Simulation summary

[PET-OMAD-S (machine-learned potential)] Ga4Al3P2As5 (R3m) (remark: without LO-TO splitting): highest-frequency Γ mode without LO–TO splitting = 439 cm^-1
[r2SCAN+rVV10 with HSE06 band edges] 2H-MoSeS, Se vacancy: ZPL energy for hole capture by the -1 charge state = 0.88 eV, Franck–Condon shift for hole capture at charge -1 = 0.09 eV, average phonon energy for hole capture in charge state -1 = 25 meV, PL peak position for radiative hole capture by the -1 charge state = 0.80 eV
[DFT-r2SCAN] Hf2N2Se (P6_3/mmc): heat capacity per unit mass at constant volume and 298 K = 0.215 J g⁻¹ K⁻¹
[DFT-HSE06] Ga3BP3Sb (Amm2), at the lattice parameters of Al3BP3Sb: lowest optical phonon frequency at Γ (imaginary shown as negative) = 82.54 cm^-1
[DFT-HSE06] amorphous Al2O3, Bi on Al's site, mean over sites (remark: this method missed its lab check; a learned potential made the glass; often inside a band): vertical charge transition level below the CBM, charge +1 to +2 = 5.67 eV, vertical transition level (0 → -1) relative to the valence band maximum = 6.25 eV, vertical charge transition level below the CBM, charge 0 to -1 = -0.79 eV
[DFT-r2SCAN] ZnGaAlS4 (I-4): energy above hull (E_hull) = 3 meV per atom, E_coh = 3.86 eV atom⁻¹, ρ = 3.29 g/cm^3
[r2SCAN+U and HSE06] MgV2O4 (Cm): ε∞ = 4.32, ionic dielectric constant ε_ion = 7.44, index of refraction = 2.08, birefringence Δn = 0.122, sub-bandgap reflectance = 0.123, electronic polarisability = 9.37 Å³ per formula unit
[r2SCAN+rVV10] NbClF8 (Pcca): cell volume per atom = 14 A^3/atom; vs observed: volume = 15.18 Å³/atom (diffraction)
[r2SCAN with spin–orbit coupling] Ag2Se (Pnma), mobile holes (h⁺) (remark: The undoped crystal's own electrons and holes change the coefficient by 10 μV/K or more up to 10¹⁹ per cm³ at 300 K, up to 10²⁰ at 600 K and up to 10²⁰ at 900 K, and the second set's often at heavier doping and lower temperature too. Those values hang on the gap, and on giving electrons and holes the same relaxation time. r2SCAN usually makes a gap too narrow. HSE06 gives these bands a gap of 0.28 eV): thermoelectric power at 600 K and a carrier density of 1e+18 cm⁻³ = 23 μV/K, thermoelectric power at 600 K and a carrier density of 1e+19 cm⁻³ = 47 μV/K, thermoelectric power at 600 K and a carrier density of 1e+20 cm⁻³ = 189 μV/K, thermoelectric power at 600 K and a carrier density of 1e+21 cm⁻³ = 116 μV/K
[DFT-r2SCAN] HfZrIr (Pnma): DOS(EF) = 0.72 per eV per atom
[r2SCAN+U] Ag2NiF8 (P2_1/c): paramagnetic Curie–Weiss temperature = -15 K
[DFT-r2SCAN] SrPd8P2 (C2/m): ħω_p (intraband, unscreened) = 3.82 eV, lowest bare plasma energy over all polarisations = 2.92 eV, quasi-static Q_LSPR (−ε1/ε2) at 633 nm = 0.22, solar absorptance of an opaque sample = 39 %, luminous transmittance T_lum for a 10 nm thin film = 26 %, bandwidth of hyperbolic dispersion = 0.00 eV